Calculated properties

Task: estimate the r²SCAN+rVV10 result for triclinic C$_{16}$H$_{18}$CuO$_{10}$ (#2).
Answer: net magnetization 0.029 T

Task: estimate the r²SCAN+rVV10 result for indium monotelluride-II.
Answer: smallest principal value of ħω_p 6.80 eV, principal plasma energy ratio ħω_p,mid/ħω_p,max 1, α$_{sol}$ (flat surface) 38 %, T$_{vis}$ (daylight, 10 nm thick film) 29 %, localized surface plasmon resonance quality factor −ε$_1$/ε$_2$ at 633 nm 0.00 and reflectance at 633 nm 29 %

Q: What does RPA+ on HSE06's orbitals give for interstitial Ni (Ni$_{\mathrm{i}}$) diffusion in zincblende boron nitride (doubly positive, unpaired electrons: 2) (remark: In earlier runs, with structures that HSE06 relaxed itself, its barrier was 1.55 eV, so r2SCAN's may not suit this or the later methods; this method missed its lab check)?
A: The E$_m$ (3D) is 1.38 eV.

Q: What does DD-r²SCANH give for CdPbS2 (R3m) (on the lattice of CdHgS2)?
A: The calculated minimum direct band gap is 2.131 eV.

Task: estimate the r2SCAN result for tetragonal lithium beryllium phosphide LiBeP (#129).
Answer: bulk modulus divided by modulus of rigidity 1.40, longitudinal sound velocity 7.95 km/s, transverse sound velocity 4.81 km/s, mean sound speed 5.32 km/s, Debye temperature T$_D$ 673 K and minimum lattice contribution to the thermal conductivity 1.8 W/m·K

Task: estimate the r²SCAN+rVV10 result for Ba3Sb2O (Cmcm).
Answer: Bader partial charge averaged over Ba sites 1.35 e, Bader partial charge averaged over Sb sites -1.30 e and Bader partial charge averaged over O sites -1.46 e

Q: What does r2SCAN give for Ba2RhPtGe (P4/nmm)?
A: The bare conduction-electron plasma energy E$_p$ is 2.33 eV, the lowest of the three principal unscreened plasma energies is 1.13 eV, the lowest volume plasmon energy E$_p$ is 10.13 eV, the fraction of incident sunlight absorbed by an opaque specimen is 58 %, the luminous transmittance T$_{lum}$ for a 10 nm thin film is 42 % and the hyperbolic bandwidth is 0.00 eV.

Q: What does r2SCAN give for orthorhombic intermetallic Y$_4$Pd$_3$Au (#25)?
A: The shear elastic modulus is 27.8 GPa, the Young modulus is 75.5 GPa, the Poisson's ratio is 0.36, the calculated density is 7.97 g/cc, the K is 88.1 GPa and the universal elastic anisotropy index is 0.35.

Q: What does r²SCAN+rVV10 give for α-manganese telluride (#194)?
A: The Mn-projected ⟨ω$_{ph}$⟩ is 121 cm-1 and the Te-projected ⟨ω$_{ph}$⟩ is 102 cm-1.

Task: estimate the vdW-DF2 result for Cu2CdGeTe4 (I-4) (-3% biaxial strain in the (001) plane).
Answer: E$_{strained}$ − E$_{unstrained}$ 8.399 meV per atom and avg. in-plane stress (+ = tension) -1.412 GPa

Task: estimate the HSE06 result for O impurity on the As site at the Pd(001)/GaAs(001) interface (1.56×10¹⁴ atoms/cm²) (remark: an idealized interface; the same calculation in r2SCAN failed its lab check on Si and Ge).
Answer: barrier height for electrons (Φ$_B$,n) 0.50 eV and hole Schottky barrier height 0.85 eV

Q: What does r²SCAN+rVV10 give for orthorhombic barium lutetium indium selenide Ba$_2$LuInSe$_5$ (#36)?
A: The In 5s-band center vs. VBM (occupied states) is -5.99 eV, the indium 5p occupation number per atom is 1.6, the selenium 4p occupation number per atom is 4.9 and the Se 4p-band center vs. VBM (occupied states) is -1.67 eV.

Q: What does r2SCAN give for TbIr2Ge2 (#129)?
A: The abs. cross section per particle volume (small sphere in water, 400–700 nm) is 18 μm²/μm³ and the abs. cross section per particle volume (small sphere in water, 700–1350 nm) is 5.7 μm²/μm³.

Task: estimate the PET-OMAD-S (machine-learned potential) result for Sn2SiGe3 (Cm).
Answer: bulk modulus B 56 GPa

Task: estimate the PET-OMat-S (machine-learned potential) result for rhombohedral magnesium zinc oxide Mg$_5$ZnO$_6$ (#155) ((0001)-plane biaxial strain: -0.5%).
Answer: V/N 11.4 Å³/atom

Task: estimate the AM05 result for orthorhombic vanadium carbide V$_3$C (#62) (remark: doubtful: it includes the strain energy of another functional's geometry).
Answer: formation enthalpy -0.39 eV per atom

Task: estimate the HSE06 result for SbAsSe3 (Pnma).
Answer: calculated band gap E$_g$ 0.97 eV

Task: estimate the HSEsol result for tetragonal Ga$_2$SiTe (#122).
Answer: V/N 25.2 Å³/atom

Task: estimate the r²SCAN shifted to the HSE06 gap result for K2Ru(OH)6 (P-1).
Answer: 589 nm refractive index for polarization 42° off the c-axis 1.80, refractive index at 589 nm in a direction 48° from the b axis 1.80 and refractive index at 589 nm in a direction 18° from the a axis 1.90

When NaCuSe (P4/nmm) at ambient pressure is measured, the volume is 19.11 Å³/atom (diffraction).
Task: estimate the r2SCAN result for orthorhombic sodium copper selenide NaCuSe (#63) (under 2 GPa pressure).
Answer: V/N 20.3 Å³/atom

Q: What does r2SCAN give for tetragonal intermetallic Rh$_2$MnIn (#123)?
A: The λ at the reflectance dip is 390 nm and the reflectivity at the dip is 41 %.

Task: estimate the r2SCAN result for hexagonal intermetallic LaCo$_2$In$_9$ (#191).
Answer: magnetic moment per atom 0.00 μ_B/atom

Q: What does MS1 give for tetragonal intermetallic Ti$_2$Ni$_4$InGa (#123)?
A: The V/N is 13.4 Å³/atom.

Task: estimate the r2SCAN result for A15 Mo$_3$Sn.
Answer: V/N 16.5 Å³/atom

Q: What does r²SCAN+rVV10 give for amorphous silicon boron aluminum oxynitride (B/(Si+B+Al) = 0.13, Al/(Si+B+Al) = 0.12, N/(N+O) = 0.16) (remark: a learned potential made the glass)?
A: The mass density (ρ) is 2.289 g/cc, the Young modulus is 79.793 GPa, the avg. CN of cations is 3.864, the avg. bond length is 1.636 Å and the formation energy E$_f$ is -2.562 eV per atom.

Q: What does r2SCAN give for tetragonal scandium ruthenium zinc carbide Sc$_2$RuZnC (#123)?
A: The reflectance at 450 nm is 48 %, the reflectance at 550 nm is 51 %, the reflectance at 633 nm is 53 % and the reflectance at 650 nm is 53 %.

Task: estimate the GFN1-xTB (tight binding) result for Ga4AlP4As (Imm2).
Answer: bulk modulus B 67 GPa

Task: estimate the r²SCAN with HSE06 band edges result for a S-on-Cd antisite (SCd) in orthorhombic cadmium zinc sulfide Cd$_2$ZnS$_3$ (#44).
Answer: zero-phonon energy for electron capture at a centre of charge +1 1.79 eV, E$_{rel}$ (e⁻ capture at q = +1) 0.44 eV, mean phonon energy of the q → q − 1 electron-capture transition with q = +1 22 meV, lower-bound estimate of the Huang–Rhys parameter S for electron trapping in charge state +1 19.7, classical ΔE$_b$ for nonradiative electron capture at charge +1 1.02 eV and emission maximum assuming radiative electron capture by a center of charge +1 1.34 eV

Task: estimate the r2SCAN result for the (100) surface plane of orthorhombic thallium gallium molybdenum oxide TlGa$_{15}$Mo$_8$O$_{48}$ (#42).
Answer: surface energy γ 2.52 J/m^2

Q: What does r2SCAN give for rhombohedral intermetallic V$_3$Cr (#166)?
A: The colour parameter L* is 80, the a* value is 0.00, the CIELAB b* is -1 and the chroma in the CIE L*a*b* colour space is 1.

Q: What does BEEF-vdW give for Pt substituting for Ir in Sc4Ir2In (R-3m) (1 in 8)?
A: The electronic DOS in a window of about ±0.4 eV centered on the Fermi energy is 0.637 states/eV per atom.

Task: estimate the a test of r²SCAN+rVV10's magnetic order (no splitting calculated) result for orthorhombic chromium(II) chloride (#58).
Answer: HSE06 mean altermagnetic band splitting 0.000 eV